Computed values

PBE predicts that the (110) surface plane of cubic AlAs (d_slab = 12.2 Å) has an average distance from each atom to its closest neighbor of 2.464 angstrom, a z_max − z_min of the slab's atomic positions of 10.60 angstrom and a shortest interatomic distance of 2.446 angstrom. an independent-particle absorption spectrum (r2SCAN, shifted to HSE06's gap) predicts that ZnAl2S4 [R-3m] (gap: HSE06, wavelength: 589, thickness: 500) has a calculated absorption onset relative to the band gap of 1.19 eV, a refractive index at 589 nm of 2.35 and a birefringence at a wavelength of 589 nm of 0.076. In the lab, NbSe2 (P63/mmc) shows a volume of 21.44 Å³/atom (diffraction). r²SCAN gives 2H-NbSe2 [P63/mmc] a volume of 23.5 Å^3/atom. As measured, KAgO (tetragonal, I-4) has a density of 4.01 g/cm³ (directly measured density). vdW-DF3-opt2 predicts that KAgO [Cmme] has a theoretical density of 4.54 g/cm³.